- BiInS3 (Pnma), S on Bi's site, in the growth that favours it most: r2SCAN+rVV10 with HSE06 band edges (remark: further charges may be stable) ΔH_f (E_F = E_VBM + E_g/2) 1.40 eV
- CdBeS2 (I-42d): derived from HSE06 and from an estimate of the branch point (r2SCAN) E_BP − E_VBM (shifted) 1.912 eV
- half-Heusler SnNiTi (F4̄3m, #216): r2SCAN meta-GGA elastic stiffness C11 247 GPa, elastic stiffness C12 82.5 GPa, elastic stiffness C44 73.0 GPa
- YIr3Si2 (P6/mmm): r2SCAN meta-GGA elastic stiffness C11 389 GPa, elastic stiffness C12 102 GPa, elastic stiffness C13 152 GPa, elastic stiffness C33 444 GPa, elastic stiffness C44 112 GPa
- Ni₆CrSb (P4/mmm, #123): r2SCAN meta-GGA (remark: doubtful: it includes the strain energy of another functional's geometry) formation energy per atom -0.03 eV atom⁻¹
- GaIn₃As₄ (P4̄m2, #115): BEEF-vdW minimum optical phonon frequency ω_min at the Γ point (imaginary modes negative) 43.37 1/cm
- Na2LiAu3 (P63/mmc): r2SCAN meta-GGA N(E_F) 0.25 per eV per atom
- C14H9ClN2O2S (P-1): r2SCAN+rVV10 ratio of bulk to shear moduli (K/G) 2.26, P-wave velocity V_P 3.56 km/s, v_t 1.88 km/s, mean acoustic wave velocity 2.10 km/s, Debye temp. 286 K, κ_ph,min 0.85 W/mK
- CuAlTe2 (I-42d): r2SCAN+SOC undoped Seebeck coefficient at 900 K in the density-of-states scattering model 333 μV/K
- PbCl3 (Pmmn): r2SCAN+rVV10 number of electrons in occupied 6s states per Pb atom 2.0, occupied Pb 6s band center relative to the Fermi level -6.73 eV, number of electrons in occupied 6p states per Pb atom 1.2, number of electrons in occupied 3p states per Cl atom 5.3, occupied Cl 3p band center relative to the Fermi level -2.75 eV
- C₉H₁₇NO₂ (P1̄, #2): r2SCAN+rVV10 shifted to the HSE06 gap long-wavelength refractive index 1.58, high-frequency relative permittivity 2.49, RI at 589 nm 1.59, long-wavelength refractive-index anisotropy 0.063, birefringence Δn at 589 nm 0.068, Abbe number 66
- Pt₃Ba₂SbO₁₂ (R3̄m, #166): HSE06 hybrid DFT maximum absolute local magnetic moment on Pt (atomic-sphere integration) 0.29 μ_B, maximum absolute local magnetic moment on O (atomic-sphere integration) 0.28 μ_B
- Cs2GdYO4 (P-3m1): HSE06 hybrid DFT calculated minimum direct band gap 4.34 eV
- C₁₄H₁₀N₄O₃ (P1̄, #2): r2SCAN+rVV10 formation energy relative to the convex hull 334 meV atom⁻¹, cohesive energy (E_coh) 5.20 eV atom⁻¹, mass density 1.61 g cm⁻³
- CsSeO2Cl (P21/m): r2SCAN meta-GGA formation energy relative to the convex hull 0.0 meV atom⁻¹, cohesive energy (E_coh) 3.36 eV atom⁻¹, mass density 3.45 g cm⁻³
- La2AuSe (Cmcm): r2SCAN+rVV10 imaginary part of the dielectric constant due to interband transitions at 0.5 eV 46, imaginary part of the dielectric constant due to interband transitions at 0.75 eV 39, imaginary part of the dielectric constant due to interband transitions at 1 eV 25, imaginary part of the dielectric constant due to interband transitions at 1.25 eV 17, imaginary part of the dielectric constant due to interband transitions at 1.5 eV 15, imaginary part of the dielectric constant due to interband transitions at 2 eV 5.8
- C₆H₁₆O₄SSn (P1̄, #2): r2SCAN+rVV10 electron effective mass 0.91 m_e
- PdY₂ (Pnma, #62): r2SCAN meta-GGA reflectivity at 450 nm 39 %, reflectivity at 550 nm 51 %, reflectivity at 633 nm 53 %, reflectivity at 650 nm 54 %
- NaZn(CO₃)(OH) (Pc, #7), conduction electrons: HSE06+SOC peak thermoelectric power factor per relaxation time at 300 K 3.0 ×10¹⁰ W/(m K² s), peak thermoelectric power factor per relaxation time at 600 K 8.4 ×10¹⁰ W/(m K² s), peak thermoelectric power factor per relaxation time at 900 K 16 ×10¹⁰ W/(m K² s)
- triclinic Mo₂Ag₂O₇, biaxially strained by +1% in the (100) plane: r2SCAN+rVV10 strain-induced change in total energy 0.684 meV atom⁻¹, mean in-plane stress σ_∥ (positive = tensile) 0.935 GPa
- AuRbCl₄ (C2/c, #15): r2SCAN+rVV10 ratio of bulk to shear moduli (K/G) 2.68, P-wave velocity V_P 2.36 km/s, v_t 1.18 km/s, mean acoustic wave velocity 1.32 km/s, Debye temp. 129 K, κ_ph,min 0.28 W/mK
- PtSrBaGe (R3m, #160): r2SCAN+rVV10 layer-to-layer distance in the crystal 8.41 angstrom, minimum interlayer atom–atom distance 5.03 angstrom
- AuBa (P6₃/mmc, #194): r2SCAN meta-GGA mass density 7.970 g cm⁻³, average nearest-neighbor distance 3.089 angstrom, cell parameter a 5.383 angstrom, c lattice constant 5.550 angstrom, ⟨d⟩ from the Au site to its 2 NNs 2.775 angstrom
- Sr2PbO4-type SnCd₂O₄: RPBE cell parameter a 5.703 angstrom, cell length b 10.241 angstrom, c lattice constant 3.270 angstrom; vs observed: a = 5.546, b = 9.888, c = 3.193 Å (diffraction, on the paper's own axes)
- Cd₈Te₇Se (F4̄3m, #216): r2SCAN+rVV10 and r2SCAN maximum longitudinal piezoelectric coefficient e_33* 0.12 C m⁻², longitudinal piezoelectric d constant maximised over direction 3.0 pC/N, largest shear piezoelectric modulus d 5.1 pC/N, abs(d_h) 0.0 pC/N, effective g_33 along the optimum direction 31.8 mV m/N, maximum piezoelectric coupling k² for the thickness mode 0.2 %
- Na₉PTe₃ (Pm3̄m, #221): PBEsol+D3(BJ) bulk elastic modulus 27 GPa
- Mg2NiZn3 (R-3m): r2SCAN meta-GGA Ni–Zn nearest-neighbor distance 2.51 angstrom, Mg–Zn nearest-neighbor distance 2.90 angstrom
- cubic Laves phase Al₂La (Fd3̄m, #227): r2SCAN meta-GGA temperature coefficient of resistance (TCR) at 300 K 0.36 % per K, resistivity ρ at T = 77 K 8.0 micro-ohm cm, ρ_wire (8 nm, 300 K, best of three axes) 73 micro-ohm cm, current-weighted electron mean free path at 300 K 4.1 nm, transport relaxation time τ_tr (Drude model, 300 K) 6.9 fs, κ_el at 300 K from the Wiedemann–Franz relation 15 W/mK
- Cs2H2SiP4O14 (P-1), (001) surface, ending in O over Cs: r2SCAN meta-GGA direction-averaged surface stress (tensile positive) 0.1 N/m
- Zn₄CdSe₅ (R3m, #160), Seᵢ defect: r2SCAN with HSE06 band edges FWHM at 300 K of the luminescence from electron capture by a centre of charge +1 0.28 eV
- Zn₃Ni₂Ge (Fd3̄m, #227): r2SCAN meta-GGA vibrational Helmholtz free energy at 50 K 29 meV atom⁻¹, vibrational Helmholtz free energy at 100 K 25 meV atom⁻¹, vibrational Helmholtz free energy at 200 K 4 meV atom⁻¹, vibrational Helmholtz free energy at 298 K -27 meV atom⁻¹, vibrational Helmholtz free energy at 600 K -166 meV atom⁻¹, vibrational Helmholtz free energy at 1000 K -410 meV atom⁻¹
- Al₂BeTe₄ (Amm2, #38): HSE06 hybrid DFT calculated minimum direct band gap 1.48 eV